Computed values

Task: estimate the r²SCAN+rVV10 result for triclinic Na2Mn3O7 in P-1.
Answer: largest atomic moment 2.41 μB, magnetisation 0.00 T and lead of parallel spins over the best other order -13 meV per magnetic atom

Q: What does DFT-r2SCAN give for tetragonal FeCo2Ir2 in I4/mmm?
A: The largest atomic moment is 3.33 μB, the magnetisation is 1.68 T, the size of the spin polarisation at Fermi level is 21 % and the lead of parallel spins over the best other order is 28 meV per magnetic atom.

Task: estimate the DFT-r2SCAN result for NdMnCoSiC in C2/m (remark: 4f moments left out).
Answer: largest atomic moment 2.58 μB, magnetisation 0.00 T, size of the spin polarisation at Fermi level 0.0 % and lead of parallel spins over the best other order -52 meV per magnetic atom

Task: estimate the DFT-r2SCAN result for hexagonal Mn2SbAs in P-6m2.
Answer: largest atomic moment 3.84 μB, magnetisation 1.11 T, size of the spin polarisation at Fermi level 5 % and lead of parallel spins over the best other order 66 meV per magnetic atom

Q: What does DFT-r2SCAN give for barite-type BaMnO4 (remark: the magnetic order is undecided)?
A: The largest atomic moment is 0.78 μB, the magnetisation is 0.13 T and the size of the spin polarisation at Fermi level is 100 %.

Q: What does r²SCAN+U give for monoclinic KTl2FeF6 in C2/m (remark: the magnetic order is undecided)?
A: The largest atomic moment is 4.08 μB, the magnetisation is 0.00 T and the lead of parallel spins over the best other order is 0.0 meV per magnetic atom.

Task: estimate the DFT-r2SCAN result for rhombohedral NiAlO2 in R-3m.
Answer: largest atomic moment 1.03 μB, magnetisation 0.00 T, size of the spin polarisation at Fermi level 0.0 % and lead of parallel spins over the best other order -2 meV per magnetic atom

Q: What does DFT-PBE give for NaMnCrCl6 in R3?
A: The largest atomic moment is 4.32 μB, the magnetisation is 0.10 T and the lead of parallel spins over the best other order is -7 meV per magnetic atom.

Experiment gives Li3Ni2SbO6 (C2/m) an ordered moment of 1.62 μB (for Ni, low-temperature neutron powder diffraction).
Task: estimate the DFT-PBE result for monoclinic Li3Ni2SbO6 in C2/m.
Answer: largest atomic moment 1.53 μB, magnetisation 0.00 T and lead of parallel spins over the best other order -8 meV per magnetic atom

Task: estimate the DFT-r2SCAN result for SrCuF6 in R-3m (remark: the magnetic order is undecided).
Answer: largest atomic moment 0.66 μB, magnetisation 0.12 T, size of the spin polarisation at Fermi level 100 % and lead of parallel spins over the best other order 1 meV per magnetic atom

Task: estimate the r²SCAN+U result for rhombohedral LiCo3Fe2O8 in R-3m.
Answer: largest atomic moment 3.72 μB, magnetisation 0.00 T and lead of parallel spins over the best other order -47 meV per magnetic atom

Task: estimate the DFT-r2SCAN result for hexagonal Ca2NiIrI in P-6m2.
Answer: largest atomic moment 0.14 μB, magnetisation 0.01 T, size of the spin polarisation at Fermi level 73 % and lead of parallel spins over the best other order 5 meV per magnetic atom

Q: What does DFT-r2SCAN give for tetragonal Mn2Ag in I4/mmm?
A: The largest atomic moment is 3.98 μB, the magnetisation is 0.00 T, the size of the spin polarisation at Fermi level is 0.0 % and the lead of parallel spins over the best other order is -269 meV per magnetic atom.

Task: estimate the r²SCAN+U result for MnHfO3 in Cmcm.
Answer: largest atomic moment 4.07 μB, magnetisation 0.00 T and lead of parallel spins over the best other order -51.7 meV per magnetic atom

Task: estimate the r²SCAN+U result for tetragonal MnCr2O6 in P42/mnm.
Answer: largest atomic moment 2.70 μB, magnetisation 0.96 T, size of the spin polarisation at Fermi level 100 % and lead of parallel spins over the best other order 36 meV per magnetic atom

Task: estimate the DFT-r2SCAN result for tetragonal BaSr2CoO5 in I4/mcm.
Answer: largest atomic moment 2.90 μB, magnetisation 0.00 T and lead of parallel spins over the best other order -8 meV per magnetic atom

Q: What does DFT-r2SCAN give for NaEuTi2O6 in Pmc21?
A: The largest atomic moment is 5.98 μB, the magnetisation is 0.62 T and the lead of parallel spins over the best other order is 0.0 meV per magnetic atom.

Task: estimate the r²SCAN+rVV10 result for LaCoSi in P4/nmm (remark: the magnetic order is undecided).
Answer: largest atomic moment 0.84 μB, magnetisation 0.00 T, size of the spin polarisation at Fermi level 0.0 % and lead of parallel spins over the best other order -3 meV per magnetic atom

Q: What does DFT-r2SCAN give for trigonal Cu2TiS4 in P-3m1 (remark: the magnetic order is undecided)?
A: The largest atomic moment is 0.50 μB, the magnetisation is 0.06 T, the size of the spin polarisation at Fermi level is 68 % and the lead of parallel spins over the best other order is 0.0 meV per magnetic atom.

Q: What does r²SCAN+U give for orthorhombic BaNiO2 in Fdd2?
A: The largest atomic moment is 1.60 μB, the magnetisation is 0.00 T and the lead of parallel spins over the best other order is -10 meV per magnetic atom.

Q: What does DFT-r2SCAN give for orthorhombic K2RhO2 in Immm (remark: the magnetic order is undecided)?
A: The largest atomic moment is 0.56 μB, the magnetisation is 0.14 T, the size of the spin polarisation at Fermi level is 100 % and the lead of parallel spins over the best other order is 1 meV per magnetic atom.

Q: What does DFT-r2SCAN give for orthorhombic ZrTi3H4 in Cmmm (remark: the magnetic order is undecided)?
A: The largest atomic moment is 0.20 μB, the magnetisation is 0.01 T, the size of the spin polarisation at Fermi level is 5 % and the lead of parallel spins over the best other order is 1.1 meV per magnetic atom.

Q: What does DFT-r2SCAN give for cubic Ta2VRe in Fm-3m?
A: The largest atomic moment is 0.80 μB, the magnetisation is 0.15 T, the size of the spin polarisation at Fermi level is 35 % and the lead of parallel spins over the best other order is 0.0 meV per magnetic atom.

Q: What does r²SCAN+U give for orthorhombic CdCrO3 in Pnma?
A: The largest atomic moment is 1.71 μB, the magnetisation is 0.00 T and the lead of parallel spins over the best other order is -11.4 meV per magnetic atom.

Experimentally, RbFeO2 (Pbca) has an ordered moment of 3.925 μB (for Fe, neutron powder diffraction).
Q: What does DFT-r2SCAN give for RbFeO2 in P212121?
A: The largest atomic moment is 3.48 μB, the magnetisation is 0.00 T and the lead of parallel spins over the best other order is -472 meV per magnetic atom.

Q: What does r²SCAN+rVV10 give for triclinic Mn3Br2Cl5 in P-1?
A: The largest atomic moment is 4.33 μB, the magnetisation is 0.00 T and the lead of parallel spins over the best other order is -4 meV per magnetic atom.

Q: What does DFT-r2SCAN give for LiFeF4 in C2?
A: The largest atomic moment is 3.98 μB, the magnetisation is 0.31 T and the lead of parallel spins over the best other order is -75 meV per magnetic atom.

Task: estimate the DFT-r2SCAN result for monoclinic CuCo2O4 in P2/m.
Answer: largest atomic moment 0.45 μB, magnetisation 0.15 T, size of the spin polarisation at Fermi level 98 % and lead of parallel spins over the best other order 26 meV per magnetic atom

Task: estimate the r²SCAN+rVV10 result for tetragonal ZrFeRu4Ge2 in I41/amd.
Answer: largest atomic moment 3.25 μB, magnetisation 0.42 T, size of the spin polarisation at Fermi level 77 % and lead of parallel spins over the best other order 74 meV per magnetic atom

Q: What does r²SCAN+rVV10 give for trigonal Na2VSe2 in P-3m1?
A: The largest atomic moment is 2.65 μB, the magnetisation is 0.32 T and the lead of parallel spins over the best other order is 0.6 meV per magnetic atom.

Task: estimate the DFT-r2SCAN result for monoclinic AgPdF4 in C2/m.
Answer: largest atomic moment 0.62 μB, magnetisation 0.00 T and lead of parallel spins over the best other order -17 meV per magnetic atom

Task: estimate the DFT-PBE result for tetragonal K3CrO4 in I-42m.
Answer: largest atomic moment 0.72 μB, magnetisation 0.07 T, size of the spin polarisation at Fermi level 100 % and lead of parallel spins over the best other order 1 meV per magnetic atom